Calculated properties

Task: estimate the DFT (r2SCAN) result for LaLiS4Si [I-4].
Answer: density ρ 3.26 g/cm^3, decomposition energy (negative if stable) 43 meV per atom and E_coh 4.74 eV per atom

Task: estimate the r2SCAN+rVV10 result for ordered HgMo2Te1.5Se2.5 [Pm].
Answer: calculated bandgap 0.76 eV

Q: What does AM05 give for GaIn2Sb3 [Imm2] ([100] axis strained by +3.6%, remaining dimensions unchanged) (remark: doubtful)?
A: The strain energy per atom is 9.275 meV per atom.

Q: What does r2SCAN+rVV10 give for InMg2NaSe4 [R-3m]?
A: The enthalpy of formation is -1.22 eV per atom.

Q: What does DFT-PBE give for Ca3Li [Pm-3m]?
A: The enthalpy of formation is 0.06 eV per atom.

Q: What does r2SCAN+rVV10 give for Br2In2O5Sr3 [I4/mmm]?
A: The volume is 18.1 Å³/atom.

Q: What does DFT (r2SCAN) give for UIr2Be2 [I4/mmm]?
A: The site magnetic moment (max.) is 2.06 μ_B, the magnetisation μ0M is 0.36 T, the unsigned degree of spin polarisation at EF is 72 % and the E(lowest non-FM order) − E(FM) is 48 meV per magnetic atom.

Q: What does DFT (r2SCAN) give for BaLaTi2O5 [P4/mmm]?
A: The volume is 13.5 Å³/atom.

Task: estimate the r2SCAN+rVV10 result for AsBa2Cl [P6_3/mmc].
Answer: density ρ 4.44 g/cm^3 and E_coh 4.14 eV per atom

Q: What does DFT (r2SCAN) give for LaRe2Si2 [Imma]?
A: The Allen-Dynes logarithmic average frequency ωln calculated with the r2SCAN functional is 18.2 meV and the λ⟨ω²⟩ (r2SCAN) is 136 meV².

Q: What does DFT (r2SCAN) give for GaInN3Sc [P3m1]?
A: The calculated lowest direct bandgap is 2.234 eV.

Task: estimate the HSEsol result for zincblende boron monophosphide [F-43m].
Answer: calculated bandgap 1.91 eV
In the lab, it shows a band gap of 2.0 eV (300 K).

Task: estimate the DFT-PBE result for K3Mn2O8Si2 [P2].
Answer: enthalpy of formation -2.11 eV per atom

Task: estimate the DFT (r2SCAN) result for DyO2Rb [R-3m].
Answer: density ρ 6.81 g/cm^3 and decomposition energy (negative if stable) -115 meV per atom

Q: What does DFT (r2SCAN) give for the ordered Cs0.5Na0.5Pd2Si2 (100) surface [Amm2] (same facet, different termination)?
A: The E_surf is 0.52 J/m2.

Task: estimate the PBE+U linear response, mean field result for jacobsite (manganous ferrite) (transition: Curie).
Answer: Curie temperature TC in the mean-field approximation (linear-response method) 606 K

Q: What does DFT-PBEsol give for cubic boron nitride (+0.5% (111) biaxial strain)?
A: The ν_VRH is 0.117, the polycrystalline longitudinal sound velocity is 15.94 km s⁻¹, the speed of sound (shear waves, polycrystal) is 10.50 km s⁻¹ and the Debye temperature derived from elastic moduli is 1892 K.
When unstrained BN (cubic, F-43m) is measured, the Poisson's ratio is 0.15 and the longitudinal speed of sound is 16365 m/s (polycrystal, sintered single-phase compact). When unstrained BN (cubic, zinc blende, F-43m) is measured, the Debye temperature is 1730 K. When unstrained BN (zinc blende, F-43m) is measured, the transverse speed of sound is 11200 m/s (orientational average, inelastic X-ray scattering).

Q: What does MACE-MPA-0 (machine-learned potential) give for InLiNiZr2 [Cmmm]?
A: The lowest optical-branch frequency at the BZ center (negative for an imaginary mode) is 66.33 cm⁻¹.

Task: estimate the r2SCAN+U result for Cu2Co9O11 [I-4m2].
Answer: volume 11.7 Å³/atom

Task: estimate the DFT-PBE result for TlAg6Se3 [P63/m].
Answer: enthalpy of formation -0.12 eV per atom

Q: What does DFT (r2SCAN) give for WRu3Ga2 [C2/m]?
A: The density ρ is 12.41 g/cm^3, the decomposition energy (negative if stable) is -11 meV per atom, the E_coh is 5.73 eV per atom and the N(EF) is 0.064 per eV per atom.

Q: What does r2SCAN+rVV10 give for AuLuSe2 [R-3m]?
A: The density ρ is 7.79 g/cm^3 and the E_coh is 4.63 eV per atom.

Task: estimate the hybrid DFT (HSE06) result for AgPSr [P6_3/mmc].
Answer: calculated direct gap Eg^dir 0.88 eV, density ρ 5.35 g/cm^3 and decomposition energy (negative if stable) -65 meV per atom

Task: estimate the a fit to the RPA's screening (on r2SCAN's bands) result for Ca2S4Sn [Ama2].
Answer: inverse screening radius 1.25 Å⁻¹

Q: What does DFT (r2SCAN) give for CaMgTi2O6 [P42/nmc]?
A: The net magnetic moment μ is 0.00 μ_B/atom.

Q: What does DFT-PBEsol give for B8NP7 [P3m1] (remark: doubtful)?
A: The total (electronic + ionic) dielectric constant is 9.6.

Task: estimate the DFT (r2SCAN) result for CdPb2S2Se [I4/mmm].
Answer: enthalpy of formation -0.66 eV per atom

Q: What does DFT-PBE give for Sn2GeSiO8 [Pmmm] (+1.6% uniaxial strain along [100])?
A: The directional harmonic mean hole mass ⟨1/mh*⟩⁻¹ is 1.648 mₑ, the strain energy per atom is 2.478 meV per atom and the stress along the uniaxial loading direction (positive for tension) is 4.688 GPa.

Q: What does DFT (r2SCAN) give for BeLiO4Sb [Imma]?
A: The volume is 9.3 Å³/atom.

Task: estimate the hybrid DFT (HSE06) result for Zn2Al3Sb3Se2 [Imm2].
Answer: volume 26.9 Å³/atom

Q: What does DFT (r2SCAN) give for CaTh3As4 [P4/mmm]?
A: The volume is 27.2 Å³/atom.

Q: What does r2SCAN, of the electrons alone, at long wavelengths give for LiNbO6W [R3]?
A: The refr. index is 2.265 and the birefringence magnitude is 0.067.